DFT results

Ir5Pt3 (space group P4/mmm), at 5 GPa / r²SCAN+SOC / near-Fermi-level density of states (DOS, window half-width ≈ 0.2 eV) 1.212 states/eV per atom
CaAgInSi2 (space group I-4m2, no. 119) / r2SCAN / mean atomic volume 20.9 Å³/atom
W2In2C (space group P6_3/mmc, no. 194) / r2SCAN (remark: doubtful: it includes the strain energy of another functional's geometry) / formation energy from the elements 0.15 eV/atom
HfRh4Cu2Si (space group P4/mmm, no. 123) / MACE-MPA-0 (machine-learned potential) / VRH shear modulus G 76.70 GPa / Hill-averaged Young's modulus 205.9 GPa / C11 319.3 GPa / C12 145.1 GPa / C13 196.3 GPa / C33 244.0 GPa
FeMo2Se4 (space group P-1) / r2SCAN / bulk elastic modulus 51 GPa
ZrNiPdGa (space group F-43m, no. 216) / r2SCAN / Im ε_inter at ħω = 0.5 eV 45 / Im ε_inter at ħω = 0.75 eV 50 / Im ε_inter at ħω = 1 eV 32 / Im ε_inter at ħω = 1.25 eV 15 / Im ε_inter at ħω = 1.5 eV 11 / Im ε_inter at ħω = 2 eV 16
film of fluorite-type NiSi2 (111) on rhombohedral Sb2Te3 (0001) / r²SCAN+rVV10 / shortest interfacial contact distance 2.84 angstrom / interfacial dipole 0.18 eV
Gd2Cu2In (space group P4/mbm), (110) surface, ending in half a plane of In over Gd / r2SCAN / direction-averaged surface stress (tensile positive) 0.7 N/m
yttrium(III) phosphide (space group Cmcm, no. 63) / LDA / mean atomic volume 20.6 Å³/atom [observed: YP (Fm-3m): volume = 22.69 Å³/atom (diffraction)]
GeH3Cl (space group Cmc21), +2% biaxial strain in the (001) plane / LDA / electron effective mass 0.57 m_0
YFeTeO6 (space group P-31c, no. 163), temperature: 600 K / r²SCAN+U / κL along a 5.0 W/mK / b-axis lattice thermal conductivity 5.0 W/mK / κ_lat (c axis) 4.1 W/mK
Hf2NbC3 (space group P-3m1, no. 164), +1.6% [0001] uniaxial strain / LDA / near-Fermi-level density of states (DOS, window half-width ≈ 0.2 eV) 0.268 states/eV per atom / E_strained − E_unstrained 4.346 meV/atom / uniaxial stress (tension positive) 7.277 GPa
La2Rh4PdAs3 (space group P-4m2, no. 115) / MACE-MPA-0 (machine-learned potential) (remark: without LO-TO splitting) / ω_max(Γ) 258 cm-1
Ca2Ag5F12 (space group P-1, no. 2) / r2SCAN / shortest Ag–F bond length 2.08 angstrom / shortest Ca–F bond length 2.28 angstrom
elemental phosphorus (space group Imma, no. 74) / r2SCAN / Bader partial charge averaged over P sites 0.00 e
Ca3SeS2 (space group P-3m1, no. 164), Li_Ca, Wyckoff position 2d (1/3, 2/3, 0.33), most favorable growth conditions for the defect / r²SCAN with HSE06 band edges (remark: further charges may be stable) / midgap formation energy 0.11 eV
α-PbO2-type GeO2, Ge-site Tb, in the growth that favours it most / r²SCAN with HSE06 band edges (remark: further charges may be stable) / midgap formation energy 4.03 eV
ScYInGa (space group P4mm) / rSCAN / near-Fermi-level density of states (DOS, window half-width ≈ 0.2 eV) 0.506 states/eV per atom / ⟨vF⟩ 4.170 10⁵ m/s
glassy Si0.55Ta0.25Sc0.2O1.256N0.513 / a learned potential / mass density ρm 4.326 g/cm³ / number of atoms per unit volume 74.414 atoms/nm³ / average cation coordination 4.638
MnRhBi3 (space group Cmmm, no. 65) / PBEsol / electronic mean free path λ at T = 300 K weighted by contribution to the current 4.5 nm / current spin polarisation magnitude abs(P) 0.0 %
LaRhBi2 (space group C2/c) / r²SCAN+rVV10 / Drude plasma energy ħΩ_p 3.13 eV / RMS Fermi velocity 4.14 ×10⁵ m/s / figure of merit ρ0λ 23.2 ×10⁻¹⁶ Ω m² / ωp,min 2.52 eV / maximum plasma frequency 4.04 eV / ρλ product along the best axis 15.5 ×10⁻¹⁶ Ω m²
CaAu3Al7 (space group R-3c, no. 167), (11-20) facet / r2SCAN / surface energy σ 1.21 J/m²
TaNbRu3 (space group Cmcm) / r2SCAN / mean atomic volume 15.6 Å³/atom
BaCu2GeS4 (space group P3_121, no. 152), Ge_Cu, Δμ at the growth limit of lowest defect ΔHf / r²SCAN with HSE06 band edges / formation energy (charge +1, Fermi level at VBM) 0.39 eV / formation energy (charge 0, Fermi level at VBM) 1.91 eV / formation energy (charge -1, Fermi level at VBM) 4.08 eV
Gd2S3-type scandium sesquioxide / r2SCAN / bulk elastic modulus 182 GPa [observed: Sc2O3 (Ia-3): bulk modulus = 198 GPa (single crystal, equation of state)]
CdAl3Sb5 (space group Pna2_1, no. 33) / r²SCAN+rVV10 / mean atomic volume 31.2 Å³/atom
MgFe2NbO6 (space group P1, no. 1) / r²SCAN+U / electron effective mass for density of states calculations 8.8 m_0 / conduction band effective density of states Nc at 300 K 6.6e+20 cm⁻³ / CB1–CB2 separation within the CBM spin channel 0.01 eV / energy separation to the opposite-spin conduction band minimum 0.84 eV / density of states effective mass of holes 22 m_0 / effective density of states at the valence band edge at 300 K 2.6e+21 cm⁻³
YbIrSb (space group Pnma, no. 62) / r2SCAN (remark: the magnetic order is undecided) / maximum local moment m_max 0.28 Bohr magnetons / μ_0M_s 0.05 T / magnitude of the spin polarisation of the Fermi-level density of states 64 % / energy advantage of parallel spin alignment over the best alternative arrangement 0.0 meV per magnetic atom
Tl2PbTa2O7 (space group I4/mmm) / r2SCAN / computed bandgap 2.31 eV
La2Zn2SbAsO2 (space group P4mm, no. 99) / r2SCAN / formation energy from the elements -2.01 eV/atom
tetragonal pentamolybdenum trisilicide (space group I4/mcm, no. 140), dilute limit of Fe doping / r2SCAN (remark: it replaces Mo; with a chemical potential of -0.31 eV for the replaced atom) / solution energy relative to the elemental solute 0.12 eV
Ba2GaSi3 (space group Pmm2, no. 25) / PBEsol / minimum optical phonon frequency ω_min at the Γ point (imaginary modes negative) -58.18 cm-1